What is the ionization energy of copper (Cu)? It is 745 kJ/mol. In the gas phase, tin (Sn) has an ionization energy of 709 kJ/mol as a free atom.